DFT results

We ran r²SCAN on Co2AlB2 (space group Cmmm) (remark: metallic, and in good metals electrons carry most of the heat) and found that its bulk over shear modulus is 1.93, its longitudinal sound speed is 7.86 km/s, its transverse sound speed is 4.35 km/s, its mean sound speed is 4.85 km/s, its Debye temperature is 698 K and its minimum lattice thermal conductivity is 2.2 W/(m K).
When Pd5Ga (space group Cmmm) is calculated with r²SCAN, the states at the Fermi level per eV per atom of its element (Pd 4d) is 0.96, the states at the Fermi level per eV per atom of its element (Ga 4s) is 0.098 and the states at the Fermi level per eV per atom of its element (Ga 4p) is 0.15.
We ran r2SCAN+rVV10 on ordered Cs0.5K0.5TlI2 (space group P2/m) and found that its electron mass (at 2° from c) is 0.35 m_e, its electron mass (along b) is 0.37 m_e and its electron mass (at 2° from the normal to the bc plane) is 1.2 m_e.
When MgCN2 (space group P63/mmc) (at 600 K) is calculated with r²SCAN, the cubic forces at classical thermal displacements percent of harmonic is 21.
We ran HISS on Ca2RhNiZn (space group Imm2) (at 9 GPa) and found that its computed band gap is 0.00 eV.
When TaNiRhIr (space group Pmmm) is calculated with r²SCAN, the site moments (Ta) is -0.07 μB, the site moments (Ni) is 0.48 μB, the site moments (Rh) is 0.22 μB and the site moments (Ir) is 0.16 μB.
When Ca2V2O7 (space group P-1) (+2% biaxial strain in the (001) plane) is calculated with PBEsol, the computed band gap is 2.79 eV. Measurements on unstrained Ca2V2O7 (P-1) find a band gap of 2.67 eV (powder, UV-visible absorption edge).
We ran r²SCAN on CaY4S6 (space group Cmcm) and found that its daylight through a 10 nm film is 87 %, its width of hyperbolic range is 1.27 eV and its mean interband ε2 from 800 to 2500 nm is 4.7.
We ran r2SCAN+rVV10 on amorphous C43H29N15Si13 at 1.940 g/cm³ (remark: a learned potential made the glass; this method failed its lab check; its conductivities tend to be low) and found that its Allen-Feldman thermal conductivity (600 K) is 1.04 W/(m K).
We ran r²SCAN on Zn2CrWN4 (space group P3m1) (2 + 2 superlattice) and found that its density of states within about 0.4 eV of the Fermi level is 0.117 states/eV per atom.
When the Al vacancy in grossite (CaAl4O7) (site 8f at 0.12 0.44 0.74) is calculated with HSE06, the transition level above valence band (+2/+1) is 0.14 eV, the transition level below conduction band (+2/+1) is 5.68 eV, the transition level above valence band (+1/0) is 1.43 eV, the transition level below conduction band (+1/0) is 4.40 eV, the transition level above valence band (0/-1) is 1.48 eV and the transition level below conduction band (0/-1) is 4.35 eV.
We ran HSE06 on Ag2InBSe4 (space group I-4) and found that its computed least direct gap is 1.67 eV.
When C7H14O6P2 (space group C2/c) is calculated with r2SCAN + spin-orbit coupling, the valence spin splitting is 0.00 meV, the valence spin splitting coefficient α is 0.00 eV Å, the conduction spin splitting is 0.00 meV and the conduction spin splitting coefficient α is 0.00 eV Å.
We ran r²SCAN on SrRh4Ge6 (space group I-42m) and found that its unscreened plasma energy of free electrons is 2.83 eV, its least unscreened plasma energy over polarisations is 1.28 eV, its lowest plasmon is 17.12 eV, its sunlight absorbed by an opaque piece is 51 %, its daylight through a 10 nm film is 19 % and its width of hyperbolic range is 0.00 eV.
We ran r2SCAN+U on LiCaWF8 (space group I-4) and found that its electron density of states mass is 5.7 m_e, its effective density of conduction states at 300 K is 3.5e+20 per cm³, its distance to the next conduction band of its spin is 1.35 eV, its distance to the conduction bottom of the other spin is 0.47 eV, its hole mass is 23 m_e and its hole density of states mass is 14 m_e.
We ran r2SCAN+U on TlPuO3(SeO3) (space group P1) and found that its volume is 18.6 Å³/atom.